Simulation summary

Crystal  Symmetry  System  Functional  Remark  Result  measured
trimagnesium diantimonide  P-3m1  -  PBEsol  -  bulk modulus K 45 GPa  bulk modulus = 36.4 GPa (resonant ultrasound spectroscopy)
NaCa3LaSb4  P21  no spin  r2SCAN+rVV10  -  heat of formation -1.1 eV per atom  -
Np$_{2}$Ru$_{2}$Sn  P4/mbm  -  r2SCAN  -  theoretical band gap E$_{g}$ 0.0 eV  -
Ca2YMoO6  P21/c  -  r2SCAN+U  -  density 4.63 g cm⁻³; energy relative to competing phases 30 meV/atom  -
BeP2O6  P43212  -  r2SCAN+rVV10  -  theoretical minimum direct band gap 6.68 eV  -
3C-gallium monophosphide  -  +2.4% biaxial strain in the (001) plane, other dimensions held  LDA  doubtful  m$_{e}$* 0.08 m₀  unstrained GaP (F-43m): electron mass = 0.35 m_e (298 K)
Li$_{4}$Ba$_{3}$Si$_{2}$N$_{6}$  C2/m  -  r2SCAN  -  heat of formation -1.0 eV per atom  -
LaScSiO5  C2/c  -  PBE  -  density 4.58 g cm⁻³; energy relative to competing phases 29 meV/atom; cohesive energy 6.85 eV per atom  -